DFT results

Ba2Pd3AuGa4 (P-4m2)
functional: DFT (r2SCAN)
reflectance (λ = 450 nm): 56 %
reflectance (λ = 550 nm): 70 %
reflectance (λ = 633 nm): 70 %
reflectance (λ = 650 nm): 71 %

Mg₅CuZn₄ (P4/mmm)
functional: DFT (r2SCAN)
imaginary part of the dielectric constant due to interband transitions at 0.5 eV: 73
imaginary part of the dielectric constant due to interband transitions at 0.75 eV: 64
imaginary part of the dielectric constant due to interband transitions at 1 eV: 74
imaginary part of the dielectric constant due to interband transitions at 1.25 eV: 51
imaginary part of the dielectric constant due to interband transitions at 1.5 eV: 26
imaginary part of the dielectric constant due to interband transitions at 2 eV: 8.7

cubic scandium(III) oxide, Sc vacancy paired with O-site N
functional: PBE0
charge-state transition level (+2/+4) referenced to the VBM: 1.48 eV
charge-state transition level (+1/+2) referenced to the VBM: 2.68 eV
charge-state transition level (0/+1) referenced to the VBM: 2.84 eV
charge-state transition level (-3/0) referenced to the VBM: 3.56 eV
charge-state transition level (-4/-3) referenced to the VBM: 4.19 eV

FeNbN (P4/nmm)
functional: r2SCAN with spin–orbit coupling
magnetocrystalline anisotropy energy per unit volume: -1.31 MJ/m³
magnetic anisotropy ΔE: -0.27 meV per magnetic atom
spin part of the magnetisation: 0.77 T

LiSrBS3 (Pnma)
functional: DFT (r2SCAN)
ΔE_hull: 0.0 meV/atom
E_coh: 4.52 eV/atom
ρ_calc: 2.75 g/cc

KMoCl6 (Cm)
functional: r2SCAN+U+rVV10
Vzz(K): 0.35 ×10²¹ V/m²
EFG asymmetry (K): 0.94
absolute value of eQV_zz/h at the potassium nucleus: 0.504 MHz
highest NQR transition frequency for K: 0.286 MHz
Vzz(Mo): 10.9 ×10²¹ V/m²
EFG asymmetry (Mo): 0.04

Ba₂Gd₅Te₇ (I4/mmm)
functional: DFT (r2SCAN)
E_form: -1.6 eV/atom

2H-YCuO₂
functional: DFT (r2SCAN)
r2SCAN band gap before spin-orbit correction: 2.96 eV
measured: YCuO2 (phase not stated): optical gap 3.5 eV

rock-salt aluminium nitride, N-site P
functional: hybrid DFT (HSE06)
charge-state transition level (0/+1) referenced to the VBM: 0.62 eV
charge-state transition level (0/+1) under the CBM: 5.44 eV
charge-state transition level (-1/0) referenced to the VBM: 5.87 eV
charge-state transition level (-1/0) under the CBM: 0.19 eV

C₁₀H₁₂AgAsF₆N₄ (C2/c)
functional: hybrid DFT (HSE06)
computed Eg^dir: 4.06 eV
computed Eg (with SOC): 4.01 eV

Nb3WMn8 (P3m1)
functional: DFT (r2SCAN)
computed Eg (with SOC): 0.00 eV

FePt₆Cu (Fm3̄m)
functional: DFT (r2SCAN)
N(EF) including spin-orbit coupling: 0.82 per eV per atom
cohesive energy with SOC: 5.11 eV/atom

dimanganese nitride (Mn₂N) (C2/m)
functional: DFT (r2SCAN)
L*: 74
a*: 0.00
b* value: 4
C*: 4

ordered In₀.₈Ga₀.₂P (I4̄), -3% axial strain in the [100] direction
functional: DFT (r2SCAN)
min. optical phonon freq. at Γ (imag. as negative): 79.94 1/cm

PtZn₂ (Cmcm)
functional: DFT (r2SCAN)
ħω_p (intraband, unscreened): 6.45 eV
minimum unscreened plasma energy over polarizations: 5.67 eV
lowest plasmon energy ħω_pl: 15.46 eV
plasmonic quality factor −ε1/ε2 at 633 nm: 0.74
percentage of solar radiation absorbed by an opaque slab: 33 %
VLT (10 nm film): 35 %

silver indium diselenide (AgInSe₂) (P3m1)
functional: r2SCAN+rVV10
V/N: 28 Å3/atom
measured: AgInSe2 (I-42d): volume 27.27 Å³/atom (diffraction)

caesium silver indium chloride double perovskite, p-type carriers
functional: HSE06 with spin–orbit coupling
Seebeck coefficient α for a doping density of 1e+18/cm³ at 900 K: 735 μV/K
Seebeck coefficient α for a doping density of 1e+19/cm³ at 900 K: 537 μV/K
Seebeck coefficient α for a doping density of 1e+20/cm³ at 900 K: 338 μV/K
Seebeck coefficient α for a doping density of 1e+21/cm³ at 900 K: 138 μV/K

Nb3Al2C (P4132), (110) surface
functional: the study of adsorption in HSE06+D4 (starting from r2SCAN's structures)
HSE06+D4 adsorption energy of hydrogen: -1.22 eV

LaOS (Cmce)
functional: r2SCAN with spin–orbit coupling
Seebeck coefficient S of the undoped material at 900 K: -88 μV/K

LaCo₃Cu₂ (P6/mmm)
functional: DFT (r2SCAN)
L*: 81
a*: -2
b* value: 1
C*: 2

rhombohedral perovskite lanthanum aluminum oxide, La-site Sr paired with La-site Sr
functional: hybrid DFT (HSE06)
Eb (neutral defects, positive = bound): 0.29 eV

ZrIrSi (Pnma)
functional: DFT (r2SCAN)
L*: 75
a*: 2
b* value: 3
C*: 4

InGa₂Al₂P₅ (Imm2)
functional: DFT (LDA)
remark: doubtful: it includes the strain energy of another functional's geometry
E_form: -0.5 eV/atom

Al₂MoO₅ (P1̄)
functional: DFT (r2SCAN)
V/N: 10 Å3/atom

ZrGa₂ (P6/mmm)
functional: DFT (LDA)
min. optical phonon freq. at Γ (imag. as negative): -32.25 1/cm

lead sulphide (PbS) (Cmcm), S vacancy
functional: the study of a defect in HSE06 (with r2SCAN+rVV10's lattice and size correction)
ΔE between deepest V_anion level and nearest band edge (HSE06): 0.56 eV
donor level below the CBM (HSE06): 0.56 eV

C₂₀H₂₄ (R3̄)
functional: r2SCAN+rVV10
average QTAIM charge of C: -0.05 e
average QTAIM charge of H: 0.04 e

Ti₂MoGe (P4/mmm)
functional: DFT (r2SCAN)
ε′(633 nm): 8.3
ε″(633 nm): 31

Cu₂In₂Te₃S (C2), n-type carriers
functional: HSE06 with spin–orbit coupling
maximum S²σ/τ at room temperature for abs(S) ≥ 100 μV/K: 1.2 ×10¹⁰ W/(m K² s)
maximum S²σ/τ at 600 K for abs(S) ≥ 100 μV/K: 4.2 ×10¹⁰ W/(m K² s)

Cu₆Au₂Zn (C2/m)
functional: DFT (r2SCAN)
ε′(633 nm): -13
ε″(633 nm): 9.9

Sr2Bi2O7 (Imma), -0.5% biaxial strain in the (010) plane
functional: DFT (r2SCAN)
V/N: 15 Å3/atom

P21/c Mg3P2O8(011) on I-42d SiO2(100)
functional: r2SCAN+rVV10 with HSE06 band edges
valence band offset (film relative to the substrate): 0.635 eV
conduction band offset (film relative to the substrate): 0.0517 eV